r²SCAN predicts that K3Cr4O12(PO4) (space group Cc) has an E_form of -2.00 eV/atom.
r²SCAN gives CoIr₂La₆Pd (space group R3) a σ_abs/V for a small spherical nanoparticle in water at λ = 400–700 nm of 16 μm²/μm³ and a σ_abs/V for a small spherical nanoparticle in water at λ = 700–1350 nm of 5.7 μm²/μm³.
HSE06 predicts that Hf2VAu (space group P4/mmm) (remark: doubtful: it includes the strain energy of another functional's geometry) has an E_form of -0.20 eV/atom.
r2SCAN+rVV10 gives As₂GeSe₄ (space group R3̄m) a B0 of 44 GPa.
DD-r2SCANH gives Se at the I position in AlH₆IO₄ (space group C2/c) (1 in 4) (remark: doubtful) a calculated width of the largest electronic gap close to EF of 3.973 eV.
r²SCAN gives As₂Be₃O₈ (space group C2/c) an electron effective mass mn* (density of states) of 0.56 mₑ, a NC (300 K) of 1e+19 per cm³, an energy separation to the next conduction band of 0.62 eV, an effective mass of holes of 13 mₑ, a density of states effective mass of holes of 19 mₑ and an effective density of states for holes at room temperature of 2e+21 per cm³.
r²SCAN predicts that SnPO4 (space group P21/c) has an atomic volume of 13.4 Å3/atom.
HSE06 with spin–orbit coupling gives the Al₀.₀₆₂₅Ga₀.₉₃₇₅As₀.₁₂₅Sb₀.₈₇₅/Ga₀.₀₆₂₅In₀.₉₃₇₅As heterojunction (substrate: InAs(001)) a conduction band offset (Ga0.0625In0.9375As relative to Al0.0625Ga0.9375As0.125Sb0.875) of -0.788 eV, a valence band offset (Al0.0625Ga0.9375As0.125Sb0.875 relative to Ga0.0625In0.9375As) of 0.500 eV, a calculated energy gap of Al₀.₀₆₂₅Ga₀.₉₃₇₅As₀.₁₂₅Sb₀.₈₇₅ of 0.565 eV and a calculated energy gap of Ga0.0625In0.9375As of 0.277 eV.
r2SCAN+U gives magnesium manganite (MgMn₂O₄) (space group Imma) a dE_g/dP of 2.2 meV/GPa, a calculated bandgap volume deformation potential αV of -0.36 eV, a calculated dE_g^dir/d ln V of -1.17 eV, a normalized volume derivative of the magnetic moment, (V/M)(dM/dV) of 0.30 and a bulk modulus (K) of 162 GPa. Experiment gives MgMn2O4 (tetragonal spinel, I41/amd) a bulk modulus of 156 GPa (high-pressure synchrotron powder XRD).
r²SCAN gives Mg₃Nb₆O₁₁ (space group P3̄m1) an average linear coefficient of thermal expansion (CTE) at 1000 K of 7.1 ppm/°C and an average linear coefficient of thermal expansion (CTE) at 1300 K of 7.2 ppm/°C.
r2SCAN+D4 predicts that Ca₂CdSe₄Zn (space group Amm2) has an atomic volume of 29.9 Å3/atom.
r²SCAN predicts that CuO₃Y (space group Pbcm) (at 300 K) has a cubic anharmonic force as a percentage of the harmonic force at classical thermal displacements of 15, a four-phonon percentage of the total scattering rate of heat-carrying phonons of 4 and a coherences' conductivity κC as a percentage of total lattice thermal conductivity of 3.
r²SCAN gives calcium magnesium nitride (CaMg₂N₂) (space group P3̄m1) a B0 of 111 GPa.
r2SCAN with HSE06 band edges gives a Ga-on-Sb antisite defect in GaO₆SbSr₂ (space group I4/m) a number of singly occupied orbitals in the +1 charge state of 1, a number of singly occupied orbitals in the 0 charge state of 0.00, a number of singly occupied orbitals in the -1 charge state of 1 and a number of singly occupied orbitals in the -2 charge state of 0.00.
r²SCAN predicts that a single silicon impurity atom in B2 MnNi (remark: it replaces Mn) has a solution energy referenced to the solute chemical potential at saturation of 0.74 eV and a misfit volume ΔV of -3.6 Å³ per solute atom.
MACE-MPA-0 (machine-learned potential) predicts that CaNb₃O₉Pb₂ (space group P3̄m1) has an E_form of -2.32 eV/atom.
r²SCAN predicts that YAM (yttrium aluminum monoclinic) (at 300 K) has a cubic anharmonic force as a percentage of the harmonic force at classical thermal displacements of 14, a four-phonon percentage of the total scattering rate of heat-carrying phonons of 20 and a coherences' conductivity κC as a percentage of total lattice thermal conductivity of 34.
r²SCAN gives GaN₆Sc₅ (space group Pmmm) an E_form of -1.83 eV/atom.
r²SCAN gives RbY(SeO3)2 (space group Pnma) a wavenumber of the most intense infrared band of 701 1/cm, an IR intensity of the most intense mode of 1506 km/mol, a ΣI_IR of 5808 km/mol and a max. polar LO freq. of 884 1/cm.
r²SCAN gives MgIn2Ge (space group P4/mmm) an electron occupation of the 5s subshell per indium atom of 1.3, an In 5s-band center vs. EF (occupied states) of -5.14 eV, an electron occupation of the 5p subshell per indium atom of 2.1, an In 5p-band center vs. EF (occupied states) of -3.92 eV, an electron occupation of the 4s subshell per germanium atom of 1.7 and a Ge 4s-band center vs. EF (occupied states) of -7.67 eV.
r²SCAN gives a random alloy of Ta0.75Ti0.25B2 (space group P6/mmm) an atomic volume of 9.0 Å3/atom.
r²SCAN gives K₂O₆Rh₂Sn (space group C2/m) an E above hull of 0.0 meV per atom, an E_coh of 4.47 eV/atom, a ρ_calc of 5.35 g/cm³ and a formation enthalpy with spin-orbit coupling of -1.478 eV/atom.
r²SCAN gives Ag₂BiSn (space group P4/mmm) an ε2 at 0.5 eV excluding the intraband (Drude) term of 76, an ε2 at 0.75 eV excluding the intraband (Drude) term of 67, an ε2 at 1 eV excluding the intraband (Drude) term of 50, an ε2 at 1.25 eV excluding the intraband (Drude) term of 32, an ε2 at 1.5 eV excluding the intraband (Drude) term of 25 and an ε2 at 2 eV excluding the intraband (Drude) term of 19.
r²SCAN gives As₂RhY₂ (space group P6₃/mmc) an electron occupation of the 4d subshell per yttrium atom of 1.9, an electron occupation of the 4d subshell per rhodium atom of 8.5, a Rh 4d-band center vs. EF (occupied states) of -2.20 eV, an electron occupation of the 4s subshell per arsenic atom of 1.5, an As 4s-band center vs. EF (occupied states) of -10.88 eV and an electron occupation of the 4p subshell per arsenic atom of 3.9.
r2SCAN+U predicts that AgCl₆MnV (space group P3̄1c) has a net spin moment of 0.78 μB per atom.
PBEsol predicts that ZrNi2SiGe (space group I4mm) (1 + 1 superlattice) has an atomic volume of 13.9 Å3/atom.
r²SCAN gives Al₆NiY (space group P4/mmm) an ε2 at 3 eV excluding the intraband (Drude) term of 23 and an ε2 at 5 eV excluding the intraband (Drude) term of 6.2.
r²SCAN predicts that Au₃In₄Pd₄ (space group Immm) has an atomic volume of 18.3 Å3/atom.
r2SCAN+rVV10 gives C₈H₅MnO₃ (space group P2₁/c) an electron occupation of the 2p subshell per oxygen atom of 4.4 and an occupied O 2p band centre relative to the VBM of -5.77 eV.
r²SCAN gives LaFeCoSi2 (space group I-4m2) a product of resistivity and electron mean free path along the least favourable axis of 23.6 ×10⁻¹⁶ Ω m².
r²SCAN gives kieserite-type MgSeO4·H2O (space group C2/c) (at 300 K) a constant-volume heat capacity of 2.34 MJ/(m³ K).
r2SCAN+rVV10 gives Cs₂HfTb₂Te₆ (space group C2/m) (remark: 4f levels left out) an E above hull of 17 meV per atom, a ρ_calc of 5.77 g/cm³ and a formation enthalpy with spin-orbit coupling of -1.452 eV/atom.